Simulation summary

Compound	Symmetry	System	Method	Mean coefficient of linear thermal expansion at room temperature [ppm/°C]	Macroscopic Grüneisen parameter at room temperature	Constant-pressure heat capacity at room temperature [J/(mol K)]	Entropy (298.15 K) [J/(mol K)]	experimental value
cubic ordered YZn0.5Hg0.5	#225	-	DFT-PBEsol	12.12	1.453	51.00	93.54	-
zinc-blende InP	F-43m	-	DFT-PBEsol	4.499	0.610	45.32	64.52	linear thermal expansion coefficient = 4.56 10⁻⁶/K (300 K, handbook value), Grüneisen parameter = 0.6 (high-temperature value, thermal expansion), heat capacity = 45.4 J/(mol K) (cubic, 300 K), standard entropy = 59.8 J/(mol K) (298 K)
rock-salt lithium bromide (LiBr)	-	-	PET-OMAD-S (machine-learned potential)	38.66	1.747	49.98	72.44	linear thermal expansion coefficient = 49 10⁻⁶/K (273 K), Grüneisen parameter = 1.94 (NaCl structure, from thermal data), heat capacity = 49.8 J/(mol K) (298 K), standard entropy = 74.3 J/(mol K) (298 K)
zinc-blende indium antimonide (InSb)	#216	pressure: 2 GPa	PET-OMAD-S (machine-learned potential)	9.393	1.143	48.60	86.28	InSb (F-43m) at ambient pressure: linear thermal expansion coefficient = 5.04 10⁻⁶/K (300 K, handbook value), Grüneisen parameter = 0.5 (298 K); InSb (cubic, F-43m) at ambient pressure: heat capacity = 49.4 J/(mol K) (300 K), standard entropy = 86 J/(mol K)
soda niter (sodium nitrate) (NaNO3)	-	-	PET-OMAD-S (machine-learned potential)	50.54	1.851	89.90	110.20	heat capacity = 92.9 J/(mol K) (298.15 K, evaluated compilation), standard entropy = 116 J/(mol K) (298.15 K, evaluated compilation)
tetragonal ordered KLiTe0.25S0.75	#107	-	PET-OMAD-S (machine-learned potential)	29.00	1.315	71.16	97.26	-
cubic HfNiGe	#216	-	DFT-PBEsol	7.661	1.528	70.47	91.02	-
ZnCd3Te4	P-43m	-	DFT-PBEsol	5.836	0.624	194.80	366.24	-
cubic Cu3Ir	#221	-	DFT-PBEsol	10.54	2.084	97.88	132.68	-
rock-salt zinc oxide (ZnO)	#225	-	DFT-PBEsol	13.84	2.141	44.22	48.20	ZnO (Fm-3m): linear thermal expansion coefficient = 15.9 10⁻⁶/K (nanostructure, 298 K, X-ray powder diffraction); ZnO (P63mc): Grüneisen parameter = 0.81; ZnO (zincite, P63mc): heat capacity = 40.25 J/(mol K) (298 K), standard entropy = 43.64 J/(mol K) (298 K)
rhombohedral Sr3Ga3SiGe2H3	#146	-	PET-OMAD-S (machine-learned potential)	19.02	1.518	237.1	341.4	-
rock-salt barium selenide (BaSe)	#225	-	DFT-PBEsol	13.89	1.463	49.82	91.10	standard entropy = 89.6 J/(mol K) (298 K)